First-principles data

r2SCAN run on AgCdF4 (space group I4/mcm) finished: mean spins with what they induce (Ag) = 1 μB
r²SCAN+U run on KNaMnO2 (space group Cccm) finished: calculated band gap = 1.85 eV
r²SCAN+rVV10 run on orthorhombic GeS (space group Pnma) finished: lattice constant a = 10.58 Å, lattice constant b = 3.606 Å, lattice constant c = 4.420 Å, density = 4.124 g/cm³, mean distance to the nearest neighbour = 2.424 Å, shortest distance from S to its first shell of neighbours = 2.424 Å [lab value: a = 10.47, b = 3.64, c = 4.3 Å (295 K, on the paper's own axes), density 4.2 g/cm³ (orthorhombic, B16 type)]
r2SCAN run on Li2SrGeS4 (space group I-42m), at 300 K finished: lattice thermal conductivity = 3.3 W/(m K), isotopically pure lattice thermal conductivity = 3.4 W/(m K), lattice thermal conductivity in 100 nm grains = 2.5 W/(m K), lattice thermal diffusivity = 1.9 mm²/s, isochoric heat capacity = 1.74 MJ/(m³ K), heat capacity weighted anharmonic linewidth percent of frequency = 2.1
r2SCAN run on InNb2S4 (space group Imm2) finished: shear modulus = 28 GPa, Young's modulus = 71 GPa
r²SCAN+rVV10 run on P63/mmc RhTe(10-11) on Pnma Nb2C(100) finished: work of separation = 3.22 J/m², shortest distance across = 2.06 Å, contact potential = 1.22 eV
HSE06 run on NdRuAsO (space group P4/nmm), holes finished: highest power factor over relaxation time (300 K) = 0.016 ×10¹⁰ W/(m K² s), highest power factor over relaxation time (600 K) = 0.093 ×10¹⁰ W/(m K² s), highest power factor over relaxation time (900 K) = 0.36 ×10¹⁰ W/(m K² s)
r2SCAN run on LuYTl2Te3S (space group Pm), on the lattice of LaYTl2Te3S finished: lowest optical phonon at the zone centre (negative if imaginary) = 24.88 cm⁻¹, mean electronic relative permittivity = 7.686, long-wavelength refractive index (mean over directions) = 2.772
r²SCAN+rVV10 run on C14H11N2NdO11 (space group P-1) finished: mean Bader charge (N) = -1.32 e, mean Bader charge (H) = 0.45 e, mean Bader charge (Nd) = 2.33 e, mean Bader charge (C) = 0.66 e, mean Bader charge (O) = -1.27 e
r2SCAN run on EuPd2In7 (space group I4/mmm) finished: formation energy = -0.50 eV per atom
HSE06 + SOC run on Ag2BO2F (space group Cmcm), p-type transport finished: Seebeck coefficient at 600 K (doping 1e+18 per cm³) = 736 μV/K, Seebeck coefficient at 600 K (doping 1e+19 per cm³) = 537 μV/K, Seebeck coefficient at 600 K (doping 1e+20 per cm³) = 339 μV/K, Seebeck coefficient at 600 K (doping 1e+21 per cm³) = 142 μV/K
r2SCAN run on Pt2Pd7 (space group P-62m), neutral Pd-on-Pt antisite, 27-atom cell, Pd-rich finished: formation energy = 0.27 eV
r2SCAN run on Sc2Ni6Ga (space group C2/m) (remark: metallic, and in good metals electrons carry most of the heat) finished: bulk over shear modulus = 3.09, longitudinal sound speed = 5.58 km/s, transverse sound speed = 2.65 km/s, mean sound speed = 2.98 km/s, Debye temperature = 376 K, minimum lattice thermal conductivity = 1.1 W/(m K)
MACE-MPA-0 (machine-learned potential) run on Li3SbTe4 (space group I-42m) finished: lowest optical phonon at the zone centre (negative if imaginary) = 35.70 cm⁻¹
r2SCAN run on AgMnCrS4 (space group Imma), at 600 K finished: median free path (heat carriers) = 22 nm, median speed (heat carriers) = 2.2 km/s, median lifetime (heat carriers) = 9.0 ps
HSE06 run on Li2ScGaBr6 (space group R3) finished: calculated band gap = 3.23 eV
r2SCAN run on Ag3Au7Sn2 (space group P2/m) finished: field gradient Vzz (Sn) = -7.82 ×10²¹ V/m², field gradient's asymmetry (Sn) = 0.22
r²SCAN + SOC run on stibiocolumbite (NbSbO4) finished: valence spin splitting = 5 meV, conduction spin splitting = 39 meV, conduction spin splitting coefficient α = 0.09 eV Å
r²SCAN and r²SCAN+rVV10 run on C3H9Cl3GaOP (space group Cc) finished: static dielectric constant = 3.7
LDA (VWN) run on 1T-VS2, +2.25% shear strain between [11-20] and [0001] finished: calculated band gap = 0.00 eV
LDA run on Na3AsS4 (space group I-43m) finished: volume = 20.3 Å³ per atom
r2SCAN run on YbPtAs (space group P63/mmc) finished: field gradient Vzz (As) = -9.23 ×10²¹ V/m², field gradient's asymmetry (As) = 0.01, quadrupole coupling size (As) = 69.4 MHz, highest NQR line (As) = 34.7 MHz
r2SCAN run on Sr2Ag5Ga5 (space group Pmmm) finished: formation energy = -0.28 eV per atom
r²SCAN+rVV10 run on Tl3MnPu2Te6 (space group C2/m) finished: net magnetic moment = 1.18 μB per atom